DFT results

Within r²SCAN, Hf2SiN4 (Pnma) is found to have a calculated band gap of 2.26 eV.
Within r²SCAN, Hf3Cu2Zn9 (Immm) is found to have an unscreened plasma frequency of 3.72 eV, a vF,rms of 4.29 ×10⁵ m/s, a ρ0 × λ of 16.6 ×10⁻¹⁶ Ω m², a plasma frequency along the direction where it is lowest of 3.24 eV, a max. plasma freq. of 3.98 eV and a ρ0λ along the best axis of 14.5 ×10⁻¹⁶ Ω m².
Within r²SCAN, ScMg3Si4 (Pmm2) is found to have a width of the spectral range with hyperbolic behavior of 0.00 eV, a chroma C* of 4, a CIE L* of 73, an a* of 3, a yellowness (b*) of 2 and a plasma energy (minimum over polarisation directions) of 2.62 eV.
Fr2Rh3O4 (Fmmm) was studied in r²SCAN, where its dip position in the reflection spectrum equals 490 nm and its dip reflectivity R_dip equals 7 %.
Within r²SCAN, LiH2PO4 (Pna21) (remark: signs depend on the cell's orientation) is found to have a frequency-doubling coefficient d33 of -0.29 pm/V, a frequency-doubling coefficient d31 of -0.26 pm/V and a frequency-doubling coefficient d32 of -0.20 pm/V.
Within r²SCAN, ordered In0.5Ga0.5O (R-3m) (remark: without scattering by electrons; metallic, and in good metals electrons carry most of the heat; the lattice part leaves out scattering by electrons, so may be too high) is found to have a κph,a (300 K, r2SCAN BTE) of 21.39 W/mK, a b-axis κl at T = 300 K obtained by solving the BTE with the r²SCAN functional of 21.39 W/mK, a r2SCAN BTE lattice thermal conductivity along c at 300 K of 12.74 W/mK, a κL (avg., isotopically pure, 300 K, r2SCAN-BTE) of 18.61 W/mK and a lattice thermal conductivity along the most conductive direction at 300 K (BTE, r2SCAN) of 21.39 W/mK.
Within r2SCAN+rVV10, C4H8N2O6U (C2/c) is found to have an average volume per atom of 9.7 Å³ per atom. In the lab, it shows a volume of 10.05 Å³/atom (193 K, diffraction).
Within r2SCAN+rVV10, CsN2H5S2O6 (P212121) is found to have an average volume of cesium atoms by Bader partitioning of 36.1 Å³, an average volume of nitrogen atoms by Bader partitioning of 14.6 Å³, an average volume of hydrogen atoms by Bader partitioning of 2.4 Å³, an average volume of sulfur atoms by Bader partitioning of 4.0 Å³ and an average volume of oxygen atoms by Bader partitioning of 17.9 Å³.
Within GGA-PBEsol, Pb2FeH6 (Fm-3m) is found to have a bulk modulus B0 of 58 GPa.
LaGa2Al2 (I4/mmm) was studied in HSE (remark: doubtful: it includes the strain energy of another functional's geometry), where its heat of formation equals -0.56 eV/atom.
FeRh(100) on top of CaO(100) was studied in r2SCAN+rVV10 with HSE06 band edges (remark: this method failed a lab check: a barrier's change between two metals on one substrate), where its electron injection barrier equals 2.48 eV and its hole injection barrier equals 2.83 eV.
FeNbO4 (C2/m) was studied in r²SCAN, where its average spin moment per Fe atom including induced moments equals 4.84 Bohr magnetons.
Within SevenNet-l3i5 (machine-learned potential), Ni2AuZn (I-4m2) is found to have a bulk modulus B0 of 140 GPa.
The oxygen–vacancy complex (O(i)–V(Si)) in β-Si3N4 (P63/m) was studied in HSE (remark: v_Si–O_i(-2) can rearrange into a lower defect; v_Si–O_i can rearrange into a lower defect), where its (-3/-2) charge transition level above the VBM equals 3.07 eV and its (-3/-2) charge transition level below the CBM equals 2.71 eV.
Ni on W's site in La2WO6 (Pmn21) (site 4b at 0.17 0.73 0.99) was studied in r2SCAN with HSE06 band edges (remark: further charges may be stable), where its emission linewidth at 300 K for electron capture by the 0 charge state equals 0.60 eV.
Within r2SCAN+rVV10, ZnSi2As2 (I41/amd) is found to have a heat of formation of -0.17 eV/atom.
Within a fit to the RPA's screening (on r2SCAN's bands), La4Nb3VO16 (P-4) is found to have a reciprocal screening length of 1.41 Å⁻¹.
Within r2SCAN shifted to the HSE06 gap, Li5ThP3 (Cmcm) is found to have a static refractive index n(0) of 3.21, an ε_inf of 10.3, a n at 589 nm of 3.53, a Δn (long-wavelength limit) of 0.319, a birefringence at 589 nm of 0.554 and a photon energy at which the direct absorption coefficient reaches 1 μm⁻¹ of 1.27 eV.
Hf3ZrS8 (R-3m) was studied in r2SCAN+rVV10, where its first-order pressure coefficient of the electronic gap equals -183 meV/GPa, its calculated band gap volume deformation potential equals 5.09 eV, its calculated logarithmic volume derivative of the minimum direct bandgap equals 5.55 eV and its bulk modulus −V(∂P/∂V) equals 27.8 GPa.
Within r2SCAN+rVV10, C4H6CoN14 (P-1) is found to have an electron band mass of 12.00 mₑ.
Within r2SCAN+U, MgAlVO4 (Imma) is found to have an Al–O nearest-neighbor distance of 1.79 Å, a V–O nearest-neighbor distance of 1.98 Å and a Mg–O nearest-neighbor distance of 2.05 Å.
Within DFT-LDA, K4IBrCl2F4 (Amm2) is found to have a directionally averaged hole effective mass (harmonic mean) of 1.176 mₑ, an ω_max(Γ) of the simulation cell of 383.0 cm^-1 and a K2BrClF2–K2IClF2 mixing energy (I4mm endmembers as reference) of -1.594 meV/atom.
Within DFT-LDA, WMo2NbO8 (P2/m) (on the lattice of WMo2VO8) is found to have a D(E) averaged from about 0.4 eV below to about 0.4 eV above EF of 0.413 states/eV per atom.
Carbon at the oxygen position in γ-LiBO2 was studied in DD-RSH-CAM, where its (+2/+4) charge transition level above the VBM equals 3.08 eV, its (+2/+4) charge transition level below the CBM equals 8.61 eV, its (+1/+2) charge transition level above the VBM equals 3.94 eV, its (+1/+2) charge transition level below the CBM equals 7.75 eV, its (-2/-1) charge transition level above the VBM equals 7.96 eV and its (-2/-1) charge transition level below the CBM equals 3.73 eV.